With r2SCAN meta-GGA, we obtain for Al5 Rh1 Ti1 (P4/mmm) a formation energy of -0.61 eV/atom. With r2SCAN meta-GGA, we obtain for LaGd3V4O16 (C222) an effective density of valence states at 300 K of 5.8e+20 per cm³, a distance to the next valence band of its spin of 0.00 eV and a distance to the valence top of the other spin of 0.00 eV. With r2SCAN meta-GGA, we obtain for Li2TlAsBr6 (R-3) a density of 4.129 g/cm³, a mean distance to the nearest neighbour of 2.737 Å, a lattice constant a of 6.768 Å, a lattice constant c of 23.50 Å and a mean distance from the Br site to its 3 nearest neighbours of 2.719 Å. With r²SCAN with HSE06 band edges, we obtain for a vanadium antisite on the In site in In1 O4 V1 (Cmcm) (in the growth that favours it most) a formation energy with Fermi level at valence band top (charge +2) of -3.49 eV, a formation energy with Fermi level at valence band top (charge +1) of -2.21 eV and a formation energy with Fermi level at valence band top (charge -1) of 4.11 eV. Calculations on Au7 Ba2 Ge1 (P-4m2) with r2SCAN meta-GGA (remark: metallic, and in good metals electrons carry most of the heat) yield a bulk over shear modulus of 7.52, a longitudinal sound speed of 2.73 km/s, a transverse sound speed of 0.92 km/s, a mean sound speed of 1.04 km/s, a Debye temperature of 107 K and a minimum lattice thermal conductivity of 0.30 W/(m K). Calculations on Ir1 La3 Pt2 Sn3 (P-62m) with r2SCAN meta-GGA yield a states at the Fermi level per eV per atom of its element (La 5d) of 0.35, a states at the Fermi level per eV per atom of its element (La 4f) of 0.052, a states at the Fermi level per eV per atom of its element (Ir 5d) of 0.20, a states at the Fermi level per eV per atom of its element (Pt 5d) of 0.13, a states at the Fermi level per eV per atom of its element (Sn 5s) of 0.009 and a states at the Fermi level per eV per atom of its element (Sn 5p) of 0.25. With r²SCAN+rVV10 with HSE06 band edges, we obtain for P on the Si site (PSi) in Ag1 Ga1 Se4 Si1 (I-4) an emission width at 300 K (hole capture at charge 0) of 0.39 eV. Calculations on amorphous Al47Si33Hf20 oxide with r²SCAN+rVV10 (remark: a learned potential made the glass) yield a harmonic heat capacity (100 K) of 0.179 J/(g K), a harmonic heat capacity (150 K) of 0.289 J/(g K), a harmonic heat capacity (200 K) of 0.382 J/(g K), a harmonic heat capacity (250 K) of 0.459 J/(g K), a harmonic heat capacity (300 K) of 0.521 J/(g K) and a harmonic heat capacity (400 K) of 0.609 J/(g K). With r²SCAN+rVV10, we obtain for Pb3TeSe2 (C2/c) a nearest neighbours (Pb–Se) of 3.03 Å and a nearest neighbours (Pb–Te) of 3.18 Å. With DFT (PBEsol), we obtain for K2 S3 Se1 Ta2 (P3m1) a lowest optical phonon at the zone centre (negative if imaginary) of 39.44 cm⁻¹. With r2SCAN meta-GGA, we obtain for C2 S1 Ti3 (P63/mmc) an interband ε2 (0.5 eV) of 66, an interband ε2 (0.75 eV) of 49, an interband ε2 (1 eV) of 31, an interband ε2 (1.25 eV) of 28, an interband ε2 (1.5 eV) of 22 and an interband ε2 (2 eV) of 14. With r2SCAN meta-GGA, we obtain for La2 Pt5 Zn3 (Ibam) a calculated band gap of 0.00 eV. With HSE06 hybrid DFT, we obtain for Ta migration by the interstitial mechanism in Ga2O3 (β-phase, charge +3) (remark: In r2SCAN a form with the displaced host atom further from the guest, or the host further rearranged, lies up to 0.5 eV below the lowest compact form; this method missed its lab check) a migration barrier (along [0 0 1]) of 1.33 eV. Calculations on Ge1 Si4 (C2/m) with HSE06 hybrid DFT yield a calculated band gap of 1.13 eV. Experiment gives Si0.8Ge0.2 (alloy, amorphous) an optical gap of 1.62 eV (film, hydrogenated (a-Si1-xGex:H), glow discharge). With r²SCAN+rVV10 shifted to the HSE06 gap, we obtain for Pa1 Sc1 Te4 (P2/m) a calculated onset above band gap of 0.31 eV, an onset of direct absorption at 10 per μm of 2.10 eV, a direct absorption at 589 nm of 10 per μm and an efficiency of an ideal solar cell 0.5 μm thick by direct absorption of 22.0 %. Calculations on Sb1 Se4 Y6 (Cmcm) with r²SCAN+rVV10 yield a formation energy of -1.75 eV/atom. Calculations on RhGe deposited on InGaP2(001) with r²SCAN with HSE06 band edges (remark: this method failed a lab check: a barrier's change between two contacts on one III–V crystal; this method failed a lab check: a barrier's change between two nitrides or other such compounds on Si or Ge) yield an electron barrier of 0.90 eV and a hole barrier of 0.83 eV. Calculations on LaCrO3 (R-3c) with r²SCAN+U yield a highest mode slope of 6.2 cm-1/GPa, a highest mode Gruneisen parameter of 1.60, a least Gruneisen parameter of modes from 50 cm-1 of -0.15 and a bulk modulus of 191 GPa. Experimentally, LaCrO3 (Pnma) has a bulk modulus of 188 GPa (high-pressure neutron powder diffraction at room temperature). Calculations on Be2 Cs1 F8 Ti1 (P-1) with r²SCAN+U yield a quadrupole coupling size (Be) of 0.503 MHz, a highest NQR line (Be) of 0.254 MHz, a field gradient Vzz (Ti) of 9.16 ×10²¹ V/m², a field gradient's asymmetry (Ti) of 0.11, a quadrupole coupling size (Ti) of 54.7 MHz and a highest NQR line (Ti) of 11.7 MHz. With r²SCAN with HSE06 band edges, we obtain for a Cu-site vacancy (VCu) in Cu2 Ga1 In1 O4 (P-3m1) (in the growth that favours it most) a formation energy with Fermi level in mid gap of 1.05 eV. Calculations on the (211) face of In2 Ir4 Nb3 Sb3 (P-43m) with r²SCAN+rVV10 (remark: may be polar) yield a surface energy of 2.06 J/m2. With r2SCAN meta-GGA, we obtain for Ba3 In2 Pd7 (R-3m) a colour CIELAB (L*) of 77, a colour CIELAB (a*) of -2, a colour CIELAB (b*) of 2 and a colour CIELAB (C*) of 3. Calculations on H1 S1 Sc1 (P-6m2) with HSE06 hybrid DFT yield a calculated least direct gap of 1.70 eV. With r²SCAN with HSE06 band edges, we obtain for Ho on Mg's site in hexagonal RbMgF3 (P63/mmc) (site 2a at 0 0 0) a zero phonon line (hole capture at charge 0) of 8.36 eV, a relaxation energy (hole capture at charge 0) of 1.36 eV, a mean phonon energy (hole capture at charge 0) of 47 meV, a lower bound on the Huang Rhys factor (hole capture at charge 0) of 28.9 and an emission peak if radiative (hole capture at charge 0) of 7.00 eV. With r2SCAN meta-GGA, we obtain for In4 Pd2 Y3 (P-6) a field gradient Vzz (Y) of 1.65 ×10²¹ V/m² and a field gradient's asymmetry (Y) of 0.85. With r2SCAN meta-GGA, we obtain for Nb1 Ni2 Sn2 Y1 (R3m) a calculated band gap of 0.48 eV. Calculations on Mg1 Ru5 Ta4 (P4/mmm) with r2SCAN meta-GGA yield a field gradient Vzz (Mg) of -0.23 ×10²¹ V/m², a field gradient's asymmetry (Mg) of 0.00, a quadrupole coupling size (Mg) of 1.10 MHz and a highest NQR line (Mg) of 0.329 MHz. With r²SCAN + SOC, we obtain for free carriers (electrons) in 4M-YSeF a Seebeck coefficient at 600 K (doping 1e+18 per cm³) of -676 μV/K, a Seebeck coefficient at 600 K (doping 1e+19 per cm³) of -478 μV/K, a Seebeck coefficient at 600 K (doping 1e+20 per cm³) of -281 μV/K and a Seebeck coefficient at 600 K (doping 1e+21 per cm³) of -95 μV/K. With r²SCAN+rVV10, we obtain for Cs1 Na1 Se1 (P4/nmm) an electron mass (in the ab plane) of 0.27 m_e and an electron mass (along c) of 0.28 m_e. Calculations on Ag1 La2 Pt1 (P21/m) with r2SCAN meta-GGA yield a mean Bader basin volume (La) of 23.8 Å³, a mean Bader basin volume (Pt) of 31.7 Å³ and a mean Bader basin volume (Ag) of 28.4 Å³. With r²SCAN+U, we obtain for Fe1 Li1 O4 P1 (Cmcm) a gap slope with pressure of -14.1 meV/GPa, a calculated gap slope with log volume of 1.64 eV, a calculated least direct gap slope with log volume of 1.55 eV, a log moment slope with log volume of 0.05 and a hydrostatic bulk modulus of 117 GPa. Experimentally, Fe1 Li1 O4 P1 (olivine, Pnma) has a bulk modulus of 91.5 GPa (powder, equation of state). Calculations on Ge2 Ni2 Pt1 Rh1 (P4mm) with r2SCAN meta-GGA yield a unscreened plasma energy of free electrons of 3.67 eV, a least unscreened plasma energy over polarisations of 3.55 eV, a lowest plasmon of 18.83 eV, a sunlight absorbed by an opaque piece of 47 %, a daylight through a 10 nm film of 23 % and a width of hyperbolic range of 0.00 eV.